First-principles data

- C16H20Co3N14O12 (P-1, triclinic): r2SCAN+rVV10 T_ord (mean field) 64 K, Weiss constant θ 64 K, spin-wave bandwidth 22 meV
- AgInS2 (R-3m, rhombohedral), vacancy on the Ag sublattice, in the growth that favours it most: r2SCAN with HSE06 band edges energy of formation for net charge +1 with the electron chemical potential at the VBM 1.05 eV, energy of formation for net charge 0 with the electron chemical potential at the VBM 0.69 eV, energy of formation for net charge -1 with the electron chemical potential at the VBM 0.72 eV
- Er6Zn23 (Fm-3m, cubic): r²SCAN number of interstitial electrons per formula unit 0.21
- MgCu4In (F-43m, cubic), start: PBEsol: G₀W₀@PBEsol electron lifetime at 2 eV (G0W0 on PBEsol) 18.5 fs, electron IMFP at 2 eV from PBEsol-based G0W0 13.7 nm, τh at 2 eV (G₀W₀, PBEsol starting point) 12.2 fs, PBEsol+G₀W₀ inelastic mean free path (IMFP) of 2 eV holes 1.5 nm, electron IMFP at 5 eV from PBEsol-based G0W0 3.51 nm
- Zr3RuIr2Ga3 (P-62m, hexagonal): r²SCAN PDOS(EF) of zirconium 4d orbitals per eV per atom of Zr 0.72, PDOS(EF) of ruthenium 4d orbitals per eV per atom of Ru 0.38, PDOS(EF) of iridium 5d orbitals per eV per atom of Ir 0.32, PDOS(EF) of gallium 4s orbitals per eV per atom of Ga 0.014, PDOS(EF) of gallium 4p orbitals per eV per atom of Ga 0.44
- Zr2PdPt (Amm2, orthorhombic): r²SCAN ωp 3.59 eV, vF,rms 4.83 ×10⁵ m/s, electrical resistivity times electron MFP 19.2 ×10⁻¹⁶ Ω m², minimum plasma frequency 3.26 eV, maximum plasma energy ħω_p 4.15 eV, product of bulk resistivity and mean free path (ρ0λ) along the optimal axis 14.2 ×10⁻¹⁶ Ω m²
- C5H6ClCrNO3 (Cc, monoclinic): r2SCAN+rVV10 hole mass mh at 11 degrees from [10−1] 15 m0, hole effective mass along the b axis 32 m0, hole mass mh at 21 degrees from [101] 33 m0
- Pm-3m HoHg(100) on Fm-3m ZrC(100): r2SCAN+rVV10 separation work 2.47 J m⁻², minimum distance across the interface d_min 2.42 Å, ΔΦ (HoHg relative to ZrC) -0.57 eV
- ScAl7N8 (Cm, monoclinic), Tm-for-Sc substitution: r2SCAN with HSE06 band edges non-4f unpaired-electron count for net charge +1 1, non-4f unpaired-electron count for net charge 0 0.00
- ScZr3Sb2 (I4mm, tetragonal), at 300 K: r²SCAN (remark: metallic, and in good metals electrons carry most of the heat; the lattice part leaves out scattering by electrons, so may be too high) lattice thermal conductivity 10 W/(m K), isotopically pure κph 11 W/(m K), lattice thermal conductivity at a grain size of 100 nm 7.2 W/(m K), lattice thermal diffusivity 5.9 mm²/s, volumetric heat capacity at constant volume 1.73 MJ/(m³ K), anharmonic phonon linewidth as a percentage of phonon frequency (weighted by heat capacity) 0.67
- SrTiO3 (P4mm, tetragonal), Cl-for-O substitution, site 1b at 0.5 0.5 0.02: r2SCAN with HSE06 band edges (remark: further charges may be stable; By its imaginary polar vibration the perfect crystal would distort at 0 K, and these numbers are for the undistorted form) (+/0) CTL above the VBM 3.36 eV, (+/0) CTL below the CBM 0.00 eV
- SrRh6As4 (P-6m2, hexagonal): HSE12s DOS within ~0.4 eV of EF 0.371 states/eV per atom
- YScIr2 (Cmmm, orthorhombic): r²SCAN principal EFG component Vzz at the Y site 2.63 ×10²¹ V/m², EFG asymmetry parameter η at the Y site 0.84, principal EFG component Vzz at the Sc site 0.66 ×10²¹ V/m², EFG asymmetry parameter η at the Sc site 0.18, absolute value of the nuclear quadrupole coupling constant of scandium 3.51 MHz, highest ν_NQR(Sc) 0.751 MHz
- MoAgCl6 (R-3): PET-OMat-S (machine-learned potential) Voigt–Reuss–Hill shear modulus 5.52 GPa, modulus of elasticity (Hill average) 14.62 GPa, single-crystal elastic constant C11 19.59 GPa, single-crystal elastic constant C12 8.25 GPa, single-crystal elastic constant C13 10.33 GPa, single-crystal elastic constant C33 32.70 GPa
- CsPrZnTe3 (Cmcm, orthorhombic), at 300 K: r2SCAN+rVV10 a-axis phonon thermal conductivity κph 1.5 W/(m K), b-axis lattice thermal conductivity 0.39 W/(m K), lattice thermal conductivity κl in the c direction 0.84 W/(m K)
- Sr2CoReO6 (P21/c, monoclinic): GGA-PBEsol (remark: not the ground state) atomic volume 12 Å3/atom [experiment: Sr2CoReO6 (I4/m): volume = 12.30 Å³/atom (diffraction)]
- Ti6ON2 (Pnnm, orthorhombic), (012) surface: r²SCAN surface energy γ 2.7 J m⁻²
- La3Ag2Ga (P4/mmm, tetragonal), migration of the La vacancy, path: the easiest: r2SCAN on a learned potential's paths activation energy for migration 0.06 eV
- Hf2Nb3P2 (C2/m): r²SCAN reflectance at 450 nm 51 %, reflectance at 550 nm 51 %, reflectance at 633 nm 54 %, reflectance at 650 nm 53 %
- Pd3Se2 (R32, rhombohedral): GGA-PBEsol frequency of the lowest Γ-point optical mode (negative values denote imaginary frequencies) 120.9 cm^-1, phonon-induced electrical resistivity parallel to the basal plane at 300 K 22.89 uOhm cm, phonon-limited resistivity along the c axis at 300 K 22.34 uOhm cm, EPC constant λ 0.221, average distance an electron travels between collisions at 300 K 10.26 nm
- CsFeO4 (Pnma, orthorhombic): r2SCAN+U hole effective mass along the b axis 8.1 m0, mh* along a 23 m0, hole effective mass along the c axis 36 m0
- Sr2Al2O5 (Ima2, orthorhombic), Mg-for-Al substitution, site 4a at 0 0 0.5: r2SCAN with HSE06 band edges (remark: further charges may be stable; Its formation energy is below zero at every Fermi level, so either the crystal takes up this defect in bulk, or a competing phase that would limit it isn't listed) (0/−) CTL above the VBM 1.16 eV, (0/−) CTL below the CBM 3.41 eV
- C8H40N4O16P4 (P21/c, monoclinic): r2SCAN+rVV10 2p orbital population per O atom (occupied states) 5.0, oxygen 2p band centre (filled states only, valence band top at zero) -2.50 eV, 2p orbital population per N atom (occupied states) 3.5, nitrogen 2p band centre (filled states only, valence band top at zero) -6.11 eV
- V0.125Ga0.875N (P63mc, hexagonal), disordered solid solution: r²SCAN average Ga–N nearest-neighbor distance 1.95 Å, average V–N nearest-neighbor distance 1.98 Å